Within DFT (PBEsol), NaYS2 (R-3m) is found to have an elastic constant C44 of 26.73 GPa, a Poisson's ratio (Hill average) of 0.232, a longitudinal speed of sound in a polycrystal of 5.250 km/s, a transverse speed of sound in a polycrystal of 3.102 km/s and an elastic Debye temperature of 364.7 K.

the zirconium tungsten nitride ZrWN (P4/nmm) was studied in PET-MAD-S 1.6 (machine-learned potential), where its elastic constant C44 equals 64.59 GPa, its Poisson's ratio (Hill average) equals 0.324, its longitudinal speed of sound in a polycrystal equals 4.910 km/s, its transverse speed of sound in a polycrystal equals 2.507 km/s and its elastic Debye temperature equals 345.6 K.

Within PET-OMAD-S (machine-learned potential), CaFSbZn (P4/nmm) is found to have an elastic constant C44 of 21.09 GPa, a Poisson's ratio (Hill average) of 0.308, a longitudinal speed of sound in a polycrystal of 3.917 km/s, a transverse speed of sound in a polycrystal of 2.065 km/s and an elastic Debye temperature of 255.9 K.

the indium gallium arsenide In$_3$GaAs$_4$ (P$\bar{4}$m2) was studied in DFT (PBEsol), where its elastic constant C44 equals 37.67 GPa, its Poisson's ratio (Hill average) equals 0.289, its Vickers hardness (empirical estimate) equals 4.314 GPa, its longitudinal speed of sound in a polycrystal equals 4.179 km/s, its transverse speed of sound in a polycrystal equals 2.274 km/s and its elastic Debye temperature equals 252.3 K.

Within DFT (PBEsol), the Mg-Cu-Sn compound MgCuSn (F$\bar{4}$3m) is found to have an elastic constant C44 of 39.75 GPa, a Poisson's ratio (Hill average) of 0.272, a longitudinal speed of sound in a polycrystal of 4.590 km/s, a transverse speed of sound in a polycrystal of 2.571 km/s and an elastic Debye temperature of 316.8 K.

Within PET-OMat-S (machine-learned potential), CaAl2S4 (I-4) (remark: doubtful: it relaxed to a cell whose proportions differ from the given one's by over 8%) is found to have an elastic constant C44 of 19.90 GPa, a Poisson's ratio (Hill average) of 0.290, a longitudinal speed of sound in a polycrystal of 4.421 km/s, a transverse speed of sound in a polycrystal of 2.404 km/s and an elastic Debye temperature of 276.8 K.

Within PET-OMAD-S (machine-learned potential), TaWMoP3 (P-6) is found to have an elastic constant C44 of 184.2 GPa, a Poisson's ratio (Hill average) of 0.277, a longitudinal speed of sound in a polycrystal of 5.935 km/s, a transverse speed of sound in a polycrystal of 3.298 km/s and an elastic Debye temperature of 447.8 K.

the Nb-W-Co compound NbWCo$_6$ (P$\bar{6}$m2) was studied in MACE-MPA-0 (machine-learned potential), where its elastic constant C44 equals 88.38 GPa, its Poisson's ratio (Hill average) equals 0.305, its longitudinal speed of sound in a polycrystal equals 6.024 km/s, its transverse speed of sound in a polycrystal equals 3.191 km/s and its elastic Debye temperature equals 464.9 K.

Within DFT (PBEsol), hexagonal niobium diboride is found to have an elastic constant C44 of 240.8 GPa, a Poisson's ratio (Hill average) of 0.202, a longitudinal speed of sound in a polycrystal of 9.303 km/s, a transverse speed of sound in a polycrystal of 5.685 km/s and an elastic Debye temperature of 895.4 K. In experiments on NbB2 (P6/mmm), the Debye temperature is 846 K (polycrystal, calorimetric, low-temperature specific heat).

ilmenite-type LiNbO3 (R-3) was studied in PET-OMAD-S (machine-learned potential), where its elastic constant C44 equals 20.99 GPa, its Poisson's ratio (Hill average) equals 0.309, its longitudinal speed of sound in a polycrystal equals 5.474 km/s, its transverse speed of sound in a polycrystal equals 2.876 km/s and its elastic Debye temperature equals 430.3 K. Experimentally, LiNbO3 (R3c) has a Poisson's ratio of 0.25, a longitudinal speed of sound of 7.4 km/s and a Debye temperature of 503 K (diffraction, niobium-rich crystal, X-ray Debye-Waller factor). Experimentally, LiNbO3 (trigonal, R3c) has a transverse speed of sound of 3.777 km/s (single crystal, 293 K, Hill average of single-crystal constants, adiabatic, resonance).

half-Heusler GeHfPt was studied in DFT (PBEsol), where its elastic constant C44 equals 82.06 GPa, its Poisson's ratio (Hill average) equals 0.324, its longitudinal speed of sound in a polycrystal equals 4.406 km/s, its transverse speed of sound in a polycrystal equals 2.250 km/s and its elastic Debye temperature equals 281.1 K.

the gallium scandium nitride GaScN$_2$ (R$\bar{3}$m) was studied in PET-MAD-S 1.6 (machine-learned potential), where its elastic constant C44 equals 114.7 GPa, its Poisson's ratio (Hill average) equals 0.258, its longitudinal speed of sound in a polycrystal equals 8.393 km/s, its transverse speed of sound in a polycrystal equals 4.791 km/s and its elastic Debye temperature equals 728.5 K.

Within MACE-MPA-0 (machine-learned potential), the indium gallium antimonide InGaSb$_2$ (P4/mmm) is found to have an elastic constant C44 of 8.65 GPa, a Poisson's ratio (Hill average) of 0.330, a longitudinal speed of sound in a polycrystal of 3.295 km/s, a transverse speed of sound in a polycrystal of 1.659 km/s and an elastic Debye temperature of 185.9 K.

Within EAM (force field), WAl5 (P6322) is found to have an elastic constant C44 of 16.93 GPa.

Within DFT (PBEsol), the indium gallium aluminum antimonide In$_2$GaAlSb$_4$ (P$\bar{4}$2m) is found to have an elastic constant C44 of 30.40 GPa, a Poisson's ratio (Hill average) of 0.282, a Vickers hardness (empirical estimate) of 3.569 GPa, a longitudinal speed of sound in a polycrystal of 3.823 km/s, a transverse speed of sound in a polycrystal of 2.106 km/s and an elastic Debye temperature of 220.8 K.

the Ti-Ta-W compound TiTaW$_2$ (P4/mmm) was studied in EAM (force field), where its elastic constant C44 equals 121.2 GPa, its Poisson's ratio (Hill average) equals 0.300, its longitudinal speed of sound in a polycrystal equals 4.877 km/s, its transverse speed of sound in a polycrystal equals 2.606 km/s and its elastic Debye temperature equals 339.2 K.